{"compound": "VSbO3", "space_group": "R-3", "method": "r²SCAN+rVV10", "remark": "the magnetic order is undecided", "max. atomic moment [Bohr magnetons]": 1.42, "saturation magnetization [T]": 0.00}
{"compound": "Mg2AlSbN4", "space_group": "Pmn21", "system": "temperature: 300", "method": "r2SCAN", "lattice thermal conductivity along the c axis at 300 K (BTE, r2SCAN) [W/(m K)]": 60.48}
{"compound": "intermetallic BaScMgSn₂", "space_group": "I4̄m2", "method": "r2SCAN", "plasma energy ħω_p [eV]": 2.37, "Fermi-surface rms average of vF [×10⁵ m/s]": 3.08, "interconnect figure of merit ρλ [×10⁻¹⁶ Ω m²]": 28.9, "lowest free-carrier plasma energy [eV]": 1.79, "largest principal value of ωp [eV]": 3.22, "resistivity–mean free path product along the best axis [×10⁻¹⁶ Ω m²]": 16.8}
{"compound": "η-AuSn₄", "space_group": "Ccce", "system": "-0.8% biaxial strain in the (010) plane", "method": "PBEsol", "atomic volume [A^3/atom]": 25, "observed": "unstrained AuSn4 (Aea2): volume 24.84 Å³/atom (diffraction)"}
{"compound": "IrBi4Br2", "space_group": "C2/m", "method": "r²SCAN+rVV10", "Ir–Bi nearest-neighbor distance [angstrom]": 2.78, "shortest Bi–Bi distance [angstrom]": 2.89, "Bi–Br nearest-neighbor distance [angstrom]": 2.93}
{"compound": "beta-As₂BaZn₂", "system": "free holes", "method": "r²SCAN + spin-orbit coupling", "remark": "The undoped crystal's own electrons and holes change the coefficient by 10 μV/K or more up to 10¹⁹ per cm³ at 300 K, up to 10²⁰ at 600 K and up to 10²⁰ at 900 K, and the second set's often at heavier doping and lower temperature too. Those values, of which some even have their sign reversed, hang on the overlap, and on giving electrons and holes the same relaxation time. r2SCAN can close a real gap. HSE06 gives these bands a gap of 0.27 eV", "maximum power factor divided by relaxation time at 300 K [×10¹⁰ W/(m K² s)]": 6.1, "maximum power factor divided by relaxation time at 600 K [×10¹⁰ W/(m K² s)]": 26, "maximum power factor divided by relaxation time at 900 K [×10¹⁰ W/(m K² s)]": 54}
{"compound": "a-SiO₂/W₃Cd interface", "method": "r2SCAN", "remark": "a learned potential made the glass", "EWF [eV]": 3.899, "work function of the separated electrode [eV]": 3.962, "unrelaxed interfacial separation energy per unit area [J/m2]": 0.875}
{"compound": "intermetallic Mg₃Pt₇", "system": "(100)-oriented film, about 14 Å thick ({110} on the underlying cubic axes), with Zn for the outermost Mg", "method": "HSE06", "calculated band gap [eV]": 0.0}